Simulation summary

| compound | space group | case | method | remark | top optical phonon [cm-1] | observed |
|---|---|---|---|---|---|---|
| KGdP2O7·2H2O | P21/c | - | r2SCAN meta-GGA | without LO-TO splitting | 3732 | - |
| hexagonal Li₁₀N₃Br | P6̄m2 | - | r2SCAN meta-GGA | has imaginary modes; without LO-TO splitting | 696 | - |
| rhombohedral ordered Mg₀.₅Cd₀.₅O | R3̄m | +0.8% (0001) biaxial strain | GGA-PBEsol | without LO-TO splitting | 486 | - |
| tetragonal LaAu₂F₈ | I422 | - | r2SCAN meta-GGA | has imaginary modes; without LO-TO splitting | 532 | - |
| orthorhombic Ag₂HgSiO₄ | Fmm2 | - | r2SCAN meta-GGA | has imaginary modes; without LO-TO splitting | 892 | - |
| L10 PdZn | P4/mmm | - | r2SCAN meta-GGA | without LO-TO splitting | 205 | - |
| orthorhombic CsOsO₃N | Pnma | - | r2SCAN meta-GGA | has imaginary modes; without LO-TO splitting | 1089 | - |
| BaHfF6 | Cmme | - | r2SCAN meta-GGA | has imaginary modes; without LO-TO splitting | 565 | - |
| tetragonal CdSiN₂ | I4̄2d | P = 20 GPa | r²SCAN+D3(BJ)-ATM | without LO-TO splitting | 1017 | - |
| γ′-TiCo₃ | - | under biaxial strain of +1.5% in the (001) plane, other dimensions fixed | GGA-PBEsol | without LO-TO splitting | 282 | - |
| hexagonal LaFe₁₂O₁₉ | P6₃/mmc | - | r²SCAN+U | has imaginary modes; without LO-TO splitting | 724 | - |
| cristobalite-type BPO₄ | - | - | r²SCAN+rVV10 | without LO-TO splitting | 1121 | - |
| monoclinic IrSnS | P2₁/c | - | SevenNet-0+D3(BJ) (machine-learned potential) | without LO-TO splitting | 346 | - |
| MgSbTe2Br | C2/m | - | PET-OMat-S (machine-learned potential) | without LO-TO splitting | 235 | - |
| monoclinic ordered CuGaTe₁.₅S₀.₅ | C2 | - | r²SCAN+rVV10 | without LO-TO splitting | 309 | - |
| Hg4Se3Te | R3m | - | DFT-LDA | without LO-TO splitting | 181 | - |
| tetragonal Ca₄Zr₃O₁₀ | I4/mmm | - | HSE06 hybrid DFT | without LO-TO splitting | 806 | - |
| trigonal CaZrN₂O₈ | P3̄ | - | MACE-MPA-0 (machine-learned potential) | without LO-TO splitting | 947 | - |
| orthorhombic SiSe₂ | Ibam | P = 6 GPa | rVV10 | without LO-TO splitting | 486 | SiSe2 (bulk chain structure of edge-sharing tetrahedra, Ibam) at ambient pressure: highest zone-centre phonon 515 cm⁻¹ (Raman) |
| triclinic AgS₂O₇ | P1̄ | - | r2SCAN meta-GGA | without LO-TO splitting | 1336 | - |
| InAl3P4 | Pmm2 | - | GFN1-xTB (tight binding) | without LO-TO splitting | 391 | - |
| trigonal ordered LuAl₀.₅Ga₀.₅WO₆ | P3̄ | - | GGA-PBEsol | without LO-TO splitting | 915 | - |
| CdHgZn2S4 | Cm | - | r2SCAN meta-GGA | without LO-TO splitting | 317 | - |
| Hf4Sb2AsP | P-3m1 | - | GGA-PBEsol | without LO-TO splitting | 379 | - |
| rhombohedral RbAg₂RhF₆ | R3̄ | - | GGA-PBEsol | without LO-TO splitting | 501 | - |
| orthorhombic ordered NiMo₀.₅W₀.₅Ge₂Si₂ | C222 | keeping the Ti₂MoWGe₄Si₄ lattice | GGA-PBEsol | doubtful: the cells may differ in a second way, such as a distortion that only some of them made, so their differences needn't come from the stated change; without LO-TO splitting | 337 | - |
| tetragonal TaTi₂Mo₃ | P4/mmm | - | PET-MAD-S 1.6 (machine-learned potential) | without LO-TO splitting | 268 | - |
| orthorhombic Zr₄AuCu | Cmmm | - | HSE06 hybrid DFT | without LO-TO splitting | 220 | - |
| orthorhombic InAl₂N₃ | Cmc2₁ | - | r2SCAN meta-GGA | without LO-TO splitting | 724 | - |
| hexagonal BaCdOSe | P6₃mc | -0.75% (0001) biaxial strain | r²SCAN+D4 | without LO-TO splitting | 518 | - |
| MgFe2O4 | Cmcm | - | r²SCAN+U | without LO-TO splitting | 678 | - |
| Cd2MnI5Cl | Cm | -3% uniaxial strain along [100] | rVV10 | without LO-TO splitting | 200 | - |